First-principles data

chalcostibite CuSbS2 [Pnma] | LAK | calculated band gap 0.82 eV [measured: band gap 1.5 eV]
Ca5Si2N6 [C2/c] | HSE06 | calculated band gap 3.34 eV
BiFeSe [P2_1/c] | HSE06 | calculated band gap 0.00 eV
HfZr2Pd5 [Pbam] | r2SCAN | calculated band gap 0.00 eV
Ti3VC4 [Cmmm] | AM05 | calculated band gap 0.00 eV
C4Cl3CoO4Si [R3], +1.5% uniaxial strain along [11-20], other dimensions held | HSE06+D3 | calculated band gap 5.43 eV
Ca16MnSi7O32 [P1] | HSE06 | calculated band gap 2.92 eV
NaScGeBr3Cl3 [P1] | PBEsol | calculated band gap 2.72 eV
FeSe2O5 [C2/c] | HSE06 | calculated band gap 2.73 eV
YPd2Sn2 [P4/nmm] | HSE06 | calculated band gap 0.00 eV
xenotime YPO4 [I4_1/amd], r2SCAN-optimized structure | G0W0 from PBE | calculated band gap 8.96 eV [measured: optical gap 8.55 eV (powder, 7 K, exciton peak in VUV luminescence excitation spectrum)]
MgRuSn [I4mm] | r2SCAN | calculated band gap 0.00 eV